How well do first-principles methods describe CdI2-type VCl2?

Lattice constant c: calculated: BEEF-vdW 6.115 Å; DFT-r2SCAN 6.099 Å; vdW-DF2 5.886 Å; rev-vdW-DF2 5.866 Å; HSE06+D3 5.687 Å; DFT-PBE 6.863 Å; PBE+D3 5.864 Å; r2SCAN+U+rVV10 5.802 Å; DFT-HSE06 6.76 Å; optB88-vdW 5.834 Å; vdW-DF-cx 5.97 Å; revPBE+D3 5.729 Å; PBE0 6.755 Å; r2SCAN+rVV10 5.82 Å | measured: 5.835 Å (CdI2 type); 5.83 Å; 5.84 Å (CdI2 type, 298 K)
Cohesive energy: calculated: r2SCAN+rVV10 4.29 eV/atom; DFT-PBE 3.97 eV/atom; DFT-r2SCAN 4.14 eV/atom | measured: 3.98 eV per atom (heats of formation)
Formation energy: calculated: optB88-vdW -1.45 eV/atom; PBE+D3 -1.252 eV/atom; SCAN -1.779 eV/atom; DFT-r2SCAN -1.718 eV/atom; DFT-PBEsol -1.222 eV/atom; HSEsol -1.862 eV/atom; vdW-DF-cx -1.328 eV/atom; DFT-PBE -1.227 eV/atom; r2SCAN+D3 -1.733 eV/atom; r2SCAN-L -1.558 eV/atom; DFT-HSE06 -1.893 eV/atom; BEEF-vdW -1.379 eV/atom; DFT (LDA) -1.313 eV/atom; BEEF-vdW, with its ensemble's spread -1.379 eV/atom | measured: -443 kJ/mol, or -1.53 eV/atom (formation enthalpy, hexagonal); -452 kJ/mol, or -1.56 eV/atom (formation enthalpy, 298 K); -108 kcal/mol, or -1.561 eV/atom (formation enthalpy, 298 K)
Curie-Weiss temperature: calculated: r2SCAN linear response -246 K; r2SCAN+U+rVV10 -221 K | measured: -437 K